{"formula": "YGaN₂", "sg": "P4̄m2, no. 115", "case": "-2% biaxial strain in the (001) plane", "xc": "LDA", "harmonic mean of the directional hole effective masses [m₀]": 1.313}
{"formula": "BaHgI2", "sg": "Fm-3m", "xc": "r2SCAN+rVV10", "magnetic moment [μ_B/atom]": 0.0}
{"formula": "CsCl-type AlIr", "xc": "PET-OMAD-S (machine-learned potential)", "remark": "without LO-TO splitting", "highest-frequency Γ mode without LO–TO splitting [cm-1]": 286}
{"formula": "RbAuTe", "sg": "P6₃/mmc, no. 194", "xc": "GGA-PBEsol", "c11 [GPa]": 82.09, "c13 [GPa]": 10.95, "c33 [GPa]": 30.72, "c44 [GPa]": 11.22}
{"formula": "alpha-Sn", "sg": "Fd3̄m, no. 227", "case": "+0.75% biaxial strain in the (110) plane", "xc": "GGA-PBEsol", "density of states within about 0.2 eV of the Fermi energy [states/eV per atom]": 0.076, "G_VRH [GPa]": 21.81, "modulus of elasticity (Hill average) [GPa]": 55.39, "strain energy [meV per atom]": 0.715, "mean in-plane stress σ∥ (positive = tensile) [GPa]": 0.555, "Poisson's ratio νH in the Hill approximation": 0.270, "experimental value": "unstrained Sn (I41/amd): shear modulus 19 GPa (single crystal), Young's modulus 50 GPa, Poisson's ratio 0.36"}
{"formula": "Ba₄NiPtAu₂", "sg": "Pmm2, no. 25", "xc": "isotropic Eliashberg theory in r2SCAN", "superconducting critical temperature Tc (isotropic Migdal–Eliashberg, r2SCAN) [K]": 0.0}
{"formula": "LiBe₆H₁₃", "sg": "P2₁, no. 4", "xc": "r²SCAN", "E_form [eV atom⁻¹]": -0.1}
{"formula": "SrAgSF", "sg": "P4bm", "xc": "r2SCAN+rVV10", "atomic volume [A^3/atom]": 19}